Computed values

Calculations on the (001) surface of C4H3KN2O4 (space group #15) (top layer H, then CO, from the bulk band edges) with r2SCAN+rVV10 yield a surface ionisation energy of 6.13 eV.
With DFT-r2SCAN, we obtain for the (001) surface of LaTa3O9 (space group #12) (top layer 6 O, then 3 Ta, from the bulk band edges) a surface ionisation energy of 7.47 eV.
With DFT-r2SCAN, we obtain for the (100) surface of Zn2Si2As3P (space group #5) (top layer half a plane of As, then ZnSi, from the bulk band edges) a surface ionisation energy of 5.48 eV.
Calculations on the (001) surface of post-perovskite calcium tin oxide (top layer O, then Sn, from the bulk band edges) with DFT-HSE06 yield a surface ionisation energy of 8.48 eV. As measured, CaSnO3 (Pnma) has a surface ionisation energy of 8.305 eV (film, 12 nm, in situ UPS).
With DFT-r2SCAN, we obtain for the (0001) surface of Li2CdO2 (space group P-3m1) a surface ionisation energy of 4.01 eV.
With DFT-r2SCAN, we obtain for the (10-11) surface of palmierite-type strontium orthovanadate a surface ionisation energy of 4.96 eV.
With r2SCAN+U, we obtain for the (011) surface of iron(III) vanadate-II a surface ionisation energy of 7.90 eV.
Calculations on the (101) surface of SrAgSeF (space group #129) (top layer Se, then AgF, from the bulk band edges) with DFT-r2SCAN yield a surface ionisation energy of 5.45 eV.
Calculations on the (100) surface of Cd4BeS5 (space group I-4) (ending in S over Cd and Cd, from the bulk band edges) with DFT-HSE06 yield a surface ionisation energy of 7.77 eV.
Calculations on the (110) surface of germanium(IV) selenide (space group #72) (top layer Se, then Se and 2 Ge, from the bulk band edges) with r2SCAN+rVV10 yield a surface ionisation energy of 5.99 eV.
Calculations on the (110) surface of sulvanite-type copper vanadium selenide (top layer half a plane of Cu2Se2, then CuVSe2, from the bulk band edges) with DFT-r2SCAN yield a surface ionisation energy of 4.61 eV.
Calculations on the (110) surface of Zn6SnO8 (space group #225) with DFT-r2SCAN yield a surface ionisation energy of 5.87 eV.
Calculations on the (01-18) surface of HgCdSeS (space group R3m) (ending in HgCdSeS over HgCdSeS, from the bulk band edges) with r2SCAN+rVV10 yield a surface ionisation energy of 5.55 eV.
Calculations on the (110) surface of zinc-blende cadmium(II) sulfide (space group #216) with DFT-r2SCAN yield a surface ionisation energy of 6.25 eV. Experiment gives CdS (phase not stated) a surface ionisation energy of 6.7 eV (single crystal, (110) face, 1x1 surface).
Calculations on the (101) surface of La2CrN4 (space group #62) (top layer 2 N, then La, from the bulk band edges) with DFT-r2SCAN yield a surface ionisation energy of 4.04 eV.
Calculations on the (10-11) surface of Cu6Zn3As4S12 (space group R3) (ending in Zn (out of ZnS) over S (out of AsS) and Cu, from the bulk band edges) with DFT-HSE06 yield a surface ionisation energy of 5.49 eV.
Calculations on the (001) surface of K2NiO2 (space group #139) (top layer K, then O, from the bulk band edges) with r2SCAN+U yield a surface ionisation energy of 3.74 eV.
With DFT-r2SCAN, we obtain for the (100) surface of AlTeI (space group #14) a surface ionisation energy of 6.39 eV.
With DFT-HSE06, we obtain for the (001) surface of AgCuInGaTe4 (space group I-4) (ending in half a plane of Te over CuIn, from the bulk band edges) a surface ionisation energy of 4.77 eV.
With DFT-HSE06, we obtain for the (010) surface of InAl4As3Sb2 (space group #44) (t_film = 8.4 Å) a surface ionisation energy of 5.33 eV.
With DFT-r2SCAN, we obtain for the (01-12) surface of BaCa6O(PO4)4 (space group #166) (top layer BaO, then 2 O, from the bulk band edges) a surface ionisation energy of 4.70 eV.
With DFT-r2SCAN, we obtain for the (11-20) surface of 4H-aluminium nitride a surface ionisation energy of 5.83 eV.
Calculations on the (001) surface of C18H32MnN2O8P2 (space group #2) (top layer H (out of HPO), then N (out of H2N), C, H (out of C3H3), C, CH, C, C and 2 H, from the bulk band edges) with r2SCAN+rVV10 yield a surface ionisation energy of 4.34 eV.
Calculations on the (100) surface of PbC2O4·2H2O (space group #62) (top layer 2 O, then 2 H, from the bulk band edges) with DFT-HSE06 yield a surface ionisation energy of 6.50 eV.
With DFT-r2SCAN, we obtain for the (001) surface of KCa(NH2)3 (space group #14) (top layer H, then NH (out of NH3), 2 H (out of NH3), N and K, from the bulk band edges) a surface ionisation energy of 4.39 eV.
Calculations on the (102) surface of defect chalcopyrite CdGa2Se4 (space group I-4) (ending in CdGa2Se3 over Se, from the bulk band edges) with r2SCAN+rVV10 yield a surface ionisation energy of 6.39 eV.
Calculations on the (010) surface of SrAg2GeSe4 (space group #23) with DFT-r2SCAN yield a surface ionisation energy of 5.35 eV.
Calculations on the (011) surface of ZnSeO4·H2O (space group C2/c) (ending in O (out of 3 O) over 2 O (out of 3 O) and SeH, from the bulk band edges) with DFT-HSE06 yield a surface ionisation energy of 9.36 eV.
Calculations on the (210) surface of ordered In0.25Al0.75P (space group #215) (top layer In (out of InAl), then P, half a plane of Al and P, from the bulk band edges) with DFT-r2SCAN yield a surface ionisation energy of 5.19 eV.
With DFT-HSE06, we obtain for the (100) surface of Na3VOS3 (space group #36) (top layer Na, then S, from the bulk band edges) a surface ionisation energy of 5.96 eV.
Calculations on the (001) surface of Sr3Sc2O6 (space group #139) (top layer O, then Sr, from the bulk band edges) with DFT-HSE06 yield a surface ionisation energy of 5.42 eV.
With DFT-HSE06, we obtain for the (01-12) surface of Rb2LiGaF6 (space group #166) (top layer Rb, then F, from the bulk band edges) a surface ionisation energy of 8.58 eV.